Calculated properties

In experiments on ScPt (Pm-3m), the volume is 17.48 Å³/atom (diffraction). B2 ScPt in Pm-3m was studied in r²SCAN, where its volume equals 17.7 Å³ per atom.
Ba2AgIO6 in Fm-3m was studied in r²SCAN+rVV10, where its volume equals 14.9 Å³ per atom.
Cu3Ge in Pnma (no spin) was studied in r²SCAN, where its volume equals 12.5 Å³ per atom.
Within GGA-PBEsol, Be5Co in F-43m, no. 216 is found to have a volume of 7.9 Å³ per atom.